Calculated properties

At the r2SCAN meta-GGA level, RbH2Cl3 (No. 15) shows a formation enthalpy of -1.2 eV atom⁻¹.
According to PET-OMat-S (machine-learned potential), SrAu2Si2 (I4/mmm) has a formation enthalpy of -0.5 eV atom⁻¹.
At the OFR2 level, PbInScBr6 (No. 149) shows a formation enthalpy of -1.4 eV atom⁻¹.
At the r2SCAN+rVV10 level, FrP15 (No. 2) shows a formation enthalpy of -0.1 eV atom⁻¹.
At the OFR2 level, C15 Co2Ta (No. 227) shows a formation enthalpy of -0.2 eV atom⁻¹.
At the r2SCAN meta-GGA level, Rh6Y2B (No. 225) shows a formation enthalpy of -0.8 eV atom⁻¹.
At the r2SCAN meta-GGA level, PtNi (No. 59) shows a formation enthalpy of -0.1 eV atom⁻¹. When PtNi (P4/mmm) is measured, the formation enthalpy is -19 kJ/mol (298 K, calorimetry).
At the r2SCAN meta-GGA level, Au4LaCa3 (No. 229) shows a formation enthalpy of -0.8 eV atom⁻¹.
According to r2SCAN meta-GGA, In2Ir2Ca3 (No. 57) has a formation enthalpy of -0.5 eV atom⁻¹.
According to r2SCAN meta-GGA, SnSr3Ge3 (No. 63) has a formation enthalpy of -0.6 eV atom⁻¹.
According to mBEEF, PtPdSr2As2 (No. 7) has a formation enthalpy of -1.1 eV atom⁻¹.
At the PET-OMat-S (machine-learned potential) level, NiMn2Cr (No. 123) shows a formation enthalpy of 0.0 eV atom⁻¹.
At the PET-MAD-S 1.6 (machine-learned potential) level, Pb2Cd2S3Se (No. 25) shows a formation enthalpy of -0.6 eV atom⁻¹.
According to r2SCAN meta-GGA, Pt4Ir5 (No. 139) has a formation enthalpy of 0.1 eV atom⁻¹.
At the r2SCAN+rVV10 level, GdPSeS3 (No. 11) shows a formation enthalpy of -1.2 eV atom⁻¹.
According to vdW-DF-cx, UN (Fm-3m) has a formation enthalpy of -1.4 eV atom⁻¹. Measurements on it find a formation enthalpy of -296.49 kJ/mol (298.15 K).
According to r2SCAN+rVV10, Pa2Br8F (Immm) has a formation enthalpy of -1.8 eV atom⁻¹.
According to HSE06 hybrid DFT, La2SiO5 (No. 14) has a formation enthalpy of -3.5 eV atom⁻¹.
At the WC level, Sn2CdPb2S5 (No. 160) (remark: doubtful: it includes the strain energy of another functional's geometry) shows a formation enthalpy of -0.6 eV atom⁻¹.
At the r2SCAN meta-GGA level, Bi3Ti3Hf (No. 148) shows a formation enthalpy of -0.2 eV atom⁻¹.
At the r2SCAN+U level, FeCaF5 (No. 15) shows a formation enthalpy of -3.3 eV atom⁻¹.
According to r2SCAN+D3(BJ), ReMoTiS6 (No. 8) has a formation enthalpy of -1.1 eV atom⁻¹.
According to r2SCAN+rVV10, Cr3Ta2Si (No. 194) has a formation enthalpy of -0.3 eV atom⁻¹.
According to r2SCAN meta-GGA, Rh5HfAs (No. 123) has a formation enthalpy of -0.6 eV atom⁻¹.